Calculated properties

MACE-MPA-0 (machine-learned potential) predicts that LiIrSn2O6 in R3, no. 146 (remark: without LO-TO splitting) has a highest zone-center phonon frequency of 578 cm-1.
HSE06 hybrid DFT predicts that NiPtCuAl in Pmmm, no. 47 (remark: without LO-TO splitting) has a highest zone-center phonon frequency of 290 cm-1.
r²SCAN+U predicts that UV3O10 in P-1, no. 2 (remark: without LO-TO splitting) has a highest zone-center phonon frequency of 992 cm-1.
r2SCAN meta-GGA gives Co2FeAl in Fm-3m (remark: without LO-TO splitting) a highest zone-center phonon frequency of 362 cm-1.
r²SCAN+rVV10 predicts that Bi2GeSe4 in R3m, no. 160 (remark: without LO-TO splitting) has a highest zone-center phonon frequency of 202 cm-1.
DFT (PBEsol) gives MnCu2Ga in P4/mmm (remark: not the ground state; doubtful: it relaxed to a cell whose proportions differ from the given one's by over 8%; without LO-TO splitting) a highest zone-center phonon frequency of 272 cm-1.
r²SCAN+rVV10 predicts that ordered In0.5Al0.5S in C2/c, no. 15 (remark: without LO-TO splitting) has a highest zone-center phonon frequency of 509 cm-1.
r²SCAN+D3(BJ) predicts that BiSb3S4Te2 in Cm, no. 8 (uniaxial strain ε = +1% along [010]) (remark: without LO-TO splitting) has a highest zone-center phonon frequency of 262 cm-1.
r2SCAN meta-GGA gives La3In2Ga in P-3m1 (remark: without LO-TO splitting) a highest zone-center phonon frequency of 142 cm-1.
r2SCAN meta-GGA gives D019 Mn3Sn (remark: without LO-TO splitting) a highest zone-center phonon frequency of 229 cm-1.
MACE-MPA-0 (machine-learned potential) gives In6AlGaP8 in Amm2, no. 38 (remark: without LO-TO splitting) a highest zone-center phonon frequency of 395 cm-1.
DFT (PBEsol) gives MgB2SeS3 in Cm, no. 8 (under biaxial strain of +2.25% in the (100) plane) (remark: without LO-TO splitting) a highest zone-center phonon frequency of 758 cm-1.
Experimentally, C2H3N (Cmc21) has a highest zone-centre phonon of 2996 cm⁻¹ (81 K, infrared transmission). r²SCAN+rVV10 predicts that ethanenitrile in Cmc21, no. 36 (remark: without LO-TO splitting) has a highest zone-center phonon frequency of 3106 cm-1.
r²SCAN+U+rVV10 gives NiV2F12 in P-1, no. 2 (remark: without LO-TO splitting) a highest zone-center phonon frequency of 796 cm-1.
r²SCAN+U gives CuCoCrO4 in P4122, no. 91 (remark: without LO-TO splitting) a highest zone-center phonon frequency of 667 cm-1.
HSE03 predicts that RuNi2Cu in P-6m2 (remark: without LO-TO splitting) has a highest zone-center phonon frequency of 270 cm-1.